DFT (LDA) predicts that CsCl-type CsBr in Pm-3m has a volume of 35.3 Å³/atom.
GFN1-xTB (tight binding) predicts that Si2GeSn in Fmm2 has a volume of 25.9 Å³/atom.
DFT-r2SCAN predicts that ScMoC2 in P6_3/m has a volume of 11.1 Å³/atom.
DFT-r2SCAN predicts that NaTcO(AsO4) in Pnma has a volume of 12.7 Å³/atom.
r2SCAN+rVV10 predicts that AuClF in Ibam has a volume of 19.9 Å³/atom.
DFT-r2SCAN predicts that WMoGeSi in P3m1 has a volume of 15.3 Å³/atom.
DFT-r2SCAN predicts that BaAgCu3Se3 in Cmcm has a volume of 21.6 Å³/atom.
DFT-PBEsol gives Cu in Fm-3m (pressurized to 4 GPa) a volume of 11.1 Å³/atom. When Cu (Fm-3m) at ambient pressure is measured, the volume is 11.81 Å³/atom (diffraction).